Simulation summary

According to r2SCAN, Pb substituting for Ag in Ba2AgO3 (Immm) (11.1% Pb) has a lattice parameter a of 3.764 Å, a unit cell dimension b of 4.323 Å, a c of 13.55 Å, an average distance from the dopant site to its 4 nearest neighbors of 2.294 Å and a relative change in mean atomic volume of 1.058 %.

At the r2SCAN with HSE06 band edges level, a lithium-on-calcium substitution in Ca4Al2Si2O11 (C2) (Wyckoff position 2a (0, 0, 0)) (remark: further charges may be stable) shows a number of unpaired spins in charge state 0 of 1 and a number of unpaired spins in charge state -1 of 0.00.

At the HSE06 level, InBi2O4Br (P4/mmm) shows a calculated band-gap energy of 2.5 eV.

At the PBEsol level, Sn3Ge5 (Cm) ((001) in-plane biaxial strain of +3%, no out-of-plane cell relaxation) (remark: without LO-TO splitting) shows a highest phonon wavenumber at q = 0 (without LO–TO splitting) of 237 1/cm.

According to r2SCAN, W4GeSi7 (Pmm2) has a dimensionless electron–phonon coupling λ_el-ph of 0.087 and an electron mean free path λ (300 K) of 45.22 nm.

At the r2SCAN+rVV10 level, Ba2AuGaN (P21/m) shows a Ga 4p orbital occupancy per atom of 1.9, a normalized first moment of the occupied Ga 4p projected density of states about E_F of -2.72 eV, a N 2p orbital occupancy per atom of 4.5 and a normalized first moment of the occupied N 2p projected density of states about E_F of -2.52 eV.

According to PBEsol, beta-ZrSi (Cmcm) has a mean atomic volume of 17 Å³/atom. In the lab, ZrSi (Cmcm) shows a volume of 17.49 Å³/atom (diffraction).

At the HSE06 level, ZrPt2Cu (I4/mmm) shows a bulk elastic modulus of 205 GPa.

At the r2SCAN level, Ni2Cu3Zn2 (P-1) shows an average Bader charge of Ni of -0.17 e, an average Bader charge of Cu of -0.05 e and an average Bader charge of Zn of 0.24 e.

At the PBEsol level, ZrPdSi (P-62m) shows a mean atomic volume of 16 Å³/atom.

According to GFN1-xTB (tight binding), 3R-WS2 (R3m) (+1.5% shear strain between [1-100] and [11-20]) (remark: without LO-TO splitting) has a highest phonon wavenumber at q = 0 (without LO–TO splitting) of 445 1/cm. Experimentally, unstrained WS2 (P63/mmc) has a highest zone-centre phonon of 438.3 cm⁻¹ (powder, 300 K, infrared reflectance).

According to PET-OMat-S (machine-learned potential), ZrCoSi3 (Cmmm) has a frequency of the lowest Γ-point optical mode (negative values denote imaginary frequencies) of 101.6 1/cm.

According to SevenNet-0 (machine-learned potential), ZrGaSe (P4/nmm) (remark: without LO-TO splitting) has a highest phonon wavenumber at q = 0 (without LO–TO splitting) of 193 1/cm.

According to r2SCAN, SrIn2 (Imma) has a closest In–In contact distance of 2.94 Å and a nearest-neighbour Sr–In distance of 3.46 Å.

According to r2SCAN, Sc3Ir2Ga4 (C2/m) has a small-sphere absorption in water over the 400–700 nm range of 14 μm²/μm³ and a small-sphere absorption in water over the 700–1350 nm range of 6.0 μm²/μm³.

According to r2SCAN, the Cr9C7N2(001) surface (Immm) has an E_vac − E_F of 4.3 eV.